Computed values

a learned potential, Reuss's bound at 300 K, on a structure that the potential relaxed and DFT didn't run on spinel ZnCr2O4 finished: bulk modulus in the Reuss approximation at 300 K computed with a machine-learned force field = 196.7 GPa; vs expt.: bulk modulus = 183.1 GPa (spinel)
a learned potential, Reuss's bound at 300 K, on a structure that the potential relaxed and DFT didn't run on LaAl2Ge2 in P-3m1 finished: bulk modulus in the Reuss approximation at 300 K computed with a machine-learned force field = 72.1 GPa